## NaInHfF6 (P-31c)
r2SCAN shifted to the HSE06 gap results
static index of refraction (electronic only): 1.56
ε_inf: 2.42
refractive index at 589 nm: 1.58
birefringence in the long-wavelength limit: 0.001
birefringence at 589 nm: 0.000
Abbe number: 29

## MnCu7 (Fm-3m), at 300 K
r2SCAN results
remark: metallic, and in good metals electrons carry most of the heat; the lattice part leaves out scattering by electrons, so may be too high
electronic thermal conductivity at 300 K from the Wiedemann–Franz law (PBEsol): 86 W/m-K
lattice thermal conductivity: 6.9 W/m-K
kL (no isotope scattering): 6.9 W/m-K
lattice thermal conductivity at a grain size of 100 nm: 5.9 W/m-K
lattice thermal diffusivity (D_lat): 2.1 mm²/s
volumetric heat capacity at constant volume: 3.28 MJ/(m³ K)
anharmonic phonon linewidth as a percentage of phonon frequency (weighted by heat capacity): 1.7

## WRh₃Ir₂ (Pmmn)
r2SCAN results
W-site Vzz: 9.49 ×10²¹ V/m²
W-site field-gradient asymmetry parameter: 0.19

## AgAu (Pmma)
r2SCAN results
electronic DOS at the Fermi energy: 0.25 per eV per atom

## Ag₂HgSiTe₃Se (Cm)
r2SCAN+rVV10 results
net magnetic moment μ: 0.0 μB per atom

## C20H28N4NiO14 (P-1)
r2SCAN+rVV10 shifted to the HSE06 gap results
static index of refraction (electronic only): 1.71
ε_inf: 2.93
refractive index at 589 nm: 1.75
birefringence in the long-wavelength limit: 0.328
birefringence at 589 nm: 0.362
Abbe number: 29

## cubic potassium trifluorocobaltate(II)
r2SCAN+U results
volume per atom: 13 Å³/atom
measured: volume 13.49 Å³/atom (diffraction)

## γ-InSe (R3m)
r2SCAN+rVV10 results
E_form: -0.7 eV per atom
measured: formation enthalpy -118 kJ/mol (rhombohedral, 298 K)